Calculated properties

AsO₆Sb₃ (#2) by r²SCAN+rVV10 → volume per atom 17 Å³/atom
Hf3Zr2S6Se4 (P3m1) by PET-OMat-S+D3(BJ) (machine-learned potential) → volume per atom 23 Å³/atom
AtBr₂I (#36) by HSE06+D3(BJ) → volume per atom 39 Å³/atom
Cl₆SnZr (#163) by r²SCAN+rVV10 → volume per atom 29 Å³/atom
Ba2Y2O5 (C2/m), -3% uniaxial strain along [100] by DFT-PBEsol → volume per atom 17 Å³/atom
Pd₂VZn (#69) by DFT (r2SCAN) → volume per atom 14 Å³/atom
Cd₂Cl₆Mg₃Zn (#12) by DFT-PBEsol (remark: doubtful: it relaxed to a cell whose proportions differ from the given one's by over 8%) → volume per atom 26 Å³/atom
NaAsS2 (Cc) by DFT (LDA) → volume per atom 21 Å³/atom [experimental value: NaAsS2 (P21/c): volume = 23.13 Å³/atom (diffraction)]
CaCl₂Hg (#166) by PET-OMat-S (machine-learned potential) (remark: doubtful: it relaxed to a cell whose proportions differ from the given one's by over 8%) → volume per atom 38 Å³/atom
FeGeMn (#107) by DFT (r2SCAN) → volume per atom 13 Å³/atom
CuFe₄Pt₁₅ (#123) by DFT (r2SCAN) → volume per atom 15 Å³/atom
B₂OsYb (#62) by DFT (r2SCAN) → volume per atom 12 Å³/atom
Co₃Sc₂Zr₂ (#199) by DFT (r2SCAN) → volume per atom 17 Å³/atom
Ga (R-3m) by hybrid DFT (HSE06) → volume per atom 22 Å³/atom [experimental value: Ga (Cmcm): volume = 18.63 Å³/atom (220 K, diffraction)]
B₃FS₄ (#152) by DFT (r2SCAN) → volume per atom 28 Å³/atom
La₂Si₃Zn₆ (#189) by DFT (r2SCAN) → volume per atom 19 Å³/atom
Ag₃La₂Ni (#25) by SevenNet-0 (machine-learned potential) → volume per atom 24 Å³/atom
AgAuCuZn (#119) by DFT (r2SCAN) → volume per atom 15 Å³/atom
spinel Cr₂Se₄Zn by BEEF-vdW → volume per atom 22 Å³/atom
B2 PuTe by DFT (r2SCAN) → volume per atom 28 Å³/atom [experimental value: PuTe (Fm-3m): volume = 29.55 Å³/atom (diffraction)]
Co₂NiPt₆ (#69) by DFT (r2SCAN) → volume per atom 14 Å³/atom
ClO₃ScSr₂ (#129), uniaxial [110] strain of -1.5% by SevenNet-l3i5+D3(BJ) (machine-learned potential) → volume per atom 17 Å³/atom
S₆Se₂V₅ (#12) by DFT (r2SCAN) → volume per atom 18 Å³/atom
Ag₃AuLa₂Y₆ (#107) by DFT-PBEsol → volume per atom 26 Å³/atom